| Compound | Space group | Method | Vibrational entropy (50 K) [J/(mol K)] | Vibrational entropy (100 K) [J/(mol K)] | Vibrational entropy (200 K) [J/(mol K)] | Vibrational entropy (298 K) [J/(mol K)] | Vibrational entropy (600 K) [J/(mol K)] | Vibrational entropy (1000 K) [J/(mol K)] | experiment |
|---|---|---|---|---|---|---|---|---|---|
| FeMg30NiO32 | P4/mmm | r2SCAN+U | 6 | 90 | 474 | 883 | 1830 | 2605 | - |
| CoPTi | Pnma | DFT-r2SCAN | 1.2 | 10.5 | 37.8 | 61.2 | 108.9 | 146.1 | - |
| CaAl2Si2-type BaCd2As2 | P-3m1 | r2SCAN+rVV10 | 34.0 | 90.0 | 165.5 | 213.5 | 299.5 | 362.5 | - |
| FeTiTe | F-43m | DFT-r2SCAN | 4.2 | 20.1 | 54.3 | 80.1 | 129.9 | 167.4 | - |
| ErISe | Pmmn | r2SCAN+rVV10 | 26.4 | 60.6 | 106.2 | 135.0 | 186.6 | 224.7 | - |
| CrF6In | R-3 | r2SCAN+U | 12.8 | 48.8 | 122.4 | 182.4 | 307.2 | 405.6 | - |
| Fe6GaGe | P4/mmm | DFT-r2SCAN | 10.4 | 55.2 | 151.2 | 220.8 | 354.4 | 455.2 | - |
| Hf6CoBi2 | P-62m | DFT-r2SCAN | 54.9 | 153.9 | 289.8 | 376.2 | 530.1 | 644.4 | - |
| BiRhTi | F-43m | DFT-r2SCAN | 11.7 | 35.7 | 76.2 | 103.8 | 154.5 | 192.3 | - |
| half-Heusler FeSbTi | - | DFT-r2SCAN | 6.0 | 26.1 | 64.2 | 90.9 | 141.3 | 179.1 | - |
| bixbyite-type Fe2O3 | - | r2SCAN+U | 2.5 | 15.0 | 52.0 | 86.0 | 161.5 | 222.5 | Fe2O3 (α, R-3c): standard entropy = 87.4 J/(mol K) (298 K) |
| In2Mg3S6 | R3 | r2SCAN+rVV10 | 38 | 107 | 229 | 321 | 500 | 638 | - |
| rock-salt CaS | Fm-3m | DFT-r2SCAN | 2.6 | 14.0 | 38.0 | 55.6 | 89.0 | 114.2 | standard entropy = 13.54 cal/(mol K) (oldhamite, 298.15 K) |
| BeHg4Se5 | I-4 | r2SCAN+rVV10 | 121 | 224 | 364 | 455 | 624 | 750 | - |
| GeSeTe | P1 | r2SCAN+rVV10 | 25.2 | 55.2 | 97.8 | 125.7 | 176.4 | 214.5 | - |
| B2Cu2O6Sr | I-42m | DFT-r2SCAN | 20 | 64 | 146 | 212 | 360 | 487 | - |
| Cu2MnSnSe2S2 | C2 | DFT-r2SCAN | 40.8 | 107.2 | 212.8 | 284.8 | 420.0 | 520.8 | - |
| SrZn2F6 | P-31m | DFT-r2SCAN | 23.4 | 74.7 | 171.9 | 246.6 | 392.4 | 504.9 | - |
| beta-InSe | - | r2SCAN+rVV10 | 14.4 | 34.4 | 63.2 | 82.0 | 116.0 | 141.4 | standard entropy = 82.2 J/(mol K) (298.15 K, adiabatic calorimetry) |
| LaNiSi2 | Cmcm | DFT-r2SCAN | 7.2 | 31.2 | 78.4 | 112.8 | 179.2 | 229.2 | - |
| Ca2GaIrO6 | P21/c | DFT-r2SCAN | 8 | 42 | 124 | 195 | 348 | 470 | - |
| BaS4Tm2 | Pnma | r2SCAN+rVV10 | 25.9 | 79.1 | 169.4 | 231.7 | 349.3 | 437.5 | - |
| half-Heusler FeTeZr | - | DFT-r2SCAN | 5.7 | 24.9 | 62.7 | 89.4 | 139.8 | 177.6 | - |
| Hf3N8Sc5 | R-3m | DFT-r2SCAN | 10 | 51 | 165 | 272 | 512 | 706 | - |
| N2PtSr2 | I4/mmm | DFT-r2SCAN | 16.5 | 52.5 | 110.5 | 151.5 | 231.5 | 293.5 | - |
| Fe5Si | P-3m1 | DFT-r2SCAN | 6.0 | 33.0 | 97.8 | 148.2 | 246.6 | 321.6 | - |
| La2O6S | C2/c | DFT-r2SCAN | 15.3 | 54.0 | 127.8 | 187.2 | 315.0 | 422.1 | - |
| BaAu2S2 | I41/amd | r2SCAN+rVV10 | 54.0 | 104.5 | 172.0 | 217.5 | 301.5 | 364.5 | - |
| 6H-Ba3DyO9Ru2 | - | DFT-r2SCAN | 38 | 118 | 264 | 378 | 612 | 796 | - |
| BaCaMgAs2 | Cmc21 | r2SCAN+rVV10 | 22.0 | 66.0 | 135.0 | 181.0 | 265.5 | 328.5 | - |
| AsBiCa3 | Pmmn | r2SCAN+rVV10 | 29.5 | 78.0 | 149.5 | 196.5 | 281.5 | 345.0 | - |
| AsMnRh | P-62m | DFT-r2SCAN | 10.5 | 35.4 | 76.5 | 104.1 | 154.8 | 192.6 | - |